- BaSrFe4O8 (P-6m2, 14 atoms per cell, diffraction): volume of the unit cell (measured) 208 Å³
- TmSb (Fm-3m, 8 atoms per cell, diffraction): volume of the unit cell (measured) 225.1 Å³
- AgI3O8 (Pnc2, Z = 4, 293 K, diffraction): volume of the unit cell (measured) 773.5 Å³
- Zn (hcp, P63/mmc, 2 atoms per cell, 298 K): volume of the unit cell (measured) 30.56 Å³
- LuCo4Ge2 (ZrFe4Si2 type, P42/mnm, 14 atoms per cell): volume of the unit cell (measured) 193.6 Å³
- Ce4Si2S3O7 (I41/amd, 128 atoms per cell, 298 K, diffraction): volume of the unit cell (measured) 2068 Å³
- BeTe (zinc blende, F-43m, 8 atoms per cell, 298 K): volume of the unit cell (measured) 177.7 Å³
- HgPd (P4/mmm, 2 atoms per cell, X-ray diffraction): volume of the unit cell (measured) 33.9 Å³
- Na3PO4 (P-421c, 64 atoms per cell): volume of the unit cell (measured) 788.1 Å³
- SbPt (P63/mmc, 4 atoms per cell, diffraction): volume of the unit cell (measured) 80.41 Å³
- PdMnSb (C1b, F-43m, Z = 4, x-ray analysis): volume of the unit cell (measured) 241.9 Å³
- La4PdO7 (C2/m, Z = 2, diffraction): volume of the unit cell (measured) 372.1 Å³
- Rb3Fe2Se4 (Pnma, Z = 4, 294 K, diffraction): volume of the unit cell (measured) 1094 Å³
- UH4C5N2O7 (P21/c, Z = 4, 173 K, diffraction): volume of the unit cell (measured) 827.7 Å³
- FeS (troilite, P-62c, 24 atoms per cell): volume of the unit cell (measured) 362.7 Å³
- RhSn (FeSi type (B20), P213, 8 atoms per cell, X-ray diffraction): volume of the unit cell (measured) 135.1 Å³
- TaSnS2 (P63/mmc, 8 atoms per cell, neutron powder diffraction): volume of the unit cell (measured) 165.2 Å³
- CaPd2 (MgCu2 type, Fd-3m, 24 atoms per cell): volume of the unit cell (measured) 447.7 Å³
- C5H7Br (R3, hexagonal axes, 117 atoms per cell, 296 K, diffraction): volume of the unit cell (measured) 1268 Å³
- Mg2SnO4 (spinel, Fd-3m, Z = 8, quenched from 900 C): volume of the unit cell (measured) 644.5 Å³
- InTm (CsCl type, Pm-3m, 2 atoms per cell, 298 K): volume of the unit cell (measured) 52.19 Å³
- Rb3MnF7 (K3SiF7 type, P4/mbm, Z = 2): volume of the unit cell (measured) 381.7 Å³
- Te (hexagonal, P3121, 3 atoms per cell): volume of the unit cell (measured) 101.5 Å³
- LuNi2 (C15 Cu2Mg type, Fd-3m, Z = 8): volume of the unit cell (measured) 355.6 Å³